- thiospinel CuFeRh₄S₈: r2SCAN meta-GGA formation energy -0.61 eV per atom
- trigonal CoGeTeO₆ (P3̄1c), at T = 600 K: r2SCAN+U lattice thermal conductivity (a) 6.7 W/(m K), lattice thermal conductivity (b) 6.7 W/(m K), lattice thermal conductivity (c) 4.5 W/(m K)
- orthorhombic ZrHf₃N₄ (Cmmm): DFT-LDA density of states within about 0.2 eV of the Fermi level 0.297 states/eV per atom
- alpha-Al₂O₃ (R3̄c), Y atom occupying an Al lattice site adjacent to an Al vacancy: PBE0 (remark: Y_Al–v_Al(+1) can rearrange into a lower defect; the host may rearrange around Y_Al–v_Al(+1); Y_Al–v_Al can rearrange into a lower defect) transition level above valence band (+1/0) 1.39 eV
- cubic KTaO₃ (Pm3̄m): PBE+D3 formation energy -2.73 eV per atom; vs measured: formation enthalpy -1408 kJ/mol (perovskite, powder, calorimetry)
- monoclinic C₇H₆CuN₅ (P2₁): r2SCAN+rVV10 electron effective mass 9.70 electron masses
- IrTe₂ contact to 1L-PtS₂: r2SCAN+rVV10 with HSE06 band edges (remark: this method failed a lab check: a barrier's change between two contacts, against spectra) electron barrier 0.868 eV, hole barrier 1.783 eV
- C10H16CoO10 (P-1): r2SCAN+U+rVV10 energy above hull 147 meV/atom, density 1.89 g/cm³